VO(PO4) (No. 129) / r2SCAN+rVV10 / mass density 3.38 g cm⁻³ / E_hull (compound itself excluded from the hull) 21 meV/atom / crystal binding energy relative to isolated atoms 5.70 eV per atom
InB3N4 (No. 215) / vdW-DF-cx / enthalpy of formation -0.56 eV per atom
Sn2ZnO3 (No. 164) / DFT-PBEsol / D(E) averaged from about 0.2 eV below to about 0.2 eV above EF 0.165 states/eV per atom
A15 Cr3Ge, spin-paired calculation / DFT (r2SCAN) / volume 11.8 Å3/atom
Li2Be11H24 (No. 9) / DFT (r2SCAN) / volume 8.2 Å3/atom
AuInTe2 (No. 72) / r2SCAN+rVV10 / bulk modulus B0 23 GPa
Co4Fe5Ge3O16 (No. 8) / r2SCAN+U / mass density 5.53 g cm⁻³
CsSrIrH6 (No. 216) / DFT (r2SCAN) / magnetic moment per atom 0.00 μB per atom
NaNO2 (Imm2), +1% biaxial strain in the (010) plane / GLLB-SC / theoretical energy band gap 4.50 eV; vs expt.: unstrained NaNO2 (Imm2): optical gap 3.14 eV (293 K)
KGeH3 (No. 8) / r2SCAN+rVV10 / enthalpy of formation -0.17 eV per atom
MgPt2Al2 (No. 164), wavelength: 633, thickness: 10 / DFT-PBEsol / minimum plasma energy over polarizations 5.98 eV / reflectance at 633 nm 50 % / localised surface plasmon Q factor (−ε1/ε2) for 633 nm light 0.34 / lightness index L* 70 / CIE a* 9 / colour coordinate b* -10
BaAu2 (P6/mmm), -0.5% biaxial strain in the (10-10) plane / optB88-vdW / volume 28.2 Å3/atom; vs expt.: unstrained BaAu2 (P6/mmm): volume 27.44 Å³/atom (diffraction)
Y2Ti3MoO12 (P21/c) / DFT (r2SCAN) / volume 11.4 Å3/atom
TiOF2 (No. 5) / DFT (r2SCAN) / enthalpy of formation -3.55 eV per atom
Ba3In2P4 (C2/c) / r2SCAN+rVV10 / magnetic moment per atom 0.00 μB per atom
KCaF3 (No. 63), temperature: 300 / Boltzmann equation in PET-MAD, on a structure that the potential relaxed and DFT didn't / ratio of coherences' conductivity κC to total lattice thermal conductivity at room temperature (Boltzmann equation, machine-learned force field) 14 % / four-phonon scattering rate normalized to the total rate for heat-carrying phonons at room temperature (BTE with MLP force constants) 18 % / phonon mean free path at 50% cumulative lattice thermal conductivity at room temperature (BTE, machine-learning potential) 3.8 nm
LaInSiS4 (No. 33) / DFT (r2SCAN) / volume 26.9 Å3/atom
BaInGeH (No. 156) / hybrid DFT (HSE06) / theoretical Eg^dir 0.79 eV
K2Au3BH4 (No. 143) / r2SCAN+rVV10 / enthalpy of formation -0.33 eV per atom
body-centered cubic Nb, (001)-plane biaxial strain: -0.75% / EAM (force field) / volume 18.0 Å3/atom; vs expt.: unstrained Nb (Im-3m): volume 18.56 Å³/atom (diffraction)
Sc2Cd3SnO8 (Cm) / DFT-PBEsol / theoretical energy band gap 1.03 eV
CsIBr2 (No. 166) / r2SCAN+rVV10 / ω_max(Γ) without LO-TO splitting 166 cm^-1 / dominant Raman peak position (120–400 cm⁻¹ window) 166 cm^-1 / Raman scattering efficiency of the strongest peak in the 120–400 cm⁻¹ range 1304.0 10⁻⁹ per cm and steradian / Raman efficiency summed over all non-longitudinal modes between 120 and 400 cm⁻¹ 1304.0 10⁻⁹ per cm and steradian / area of the most intense Raman band in the 120–400 cm⁻¹ range as a percentage of the full-spectrum area 39 %
La2ScSi2 (No. 127) / r2SCAN+rVV10 / mass density 4.96 g cm⁻³ / E_hull (compound itself excluded from the hull) 9 meV/atom / crystal binding energy relative to isolated atoms 5.22 eV per atom / Fermi-level density of states 0.60 per eV per atom
Si3H3OBr7·2H2O (No. 1) / r2SCAN+D4 / magnetic moment per atom 0.00 μB per atom